HSE12s predicts that Heusler GaNi2V has a volume per atom of 11.7 Å^3/atom. Measurements on it find a volume of 12.23 Å³/atom (diffraction).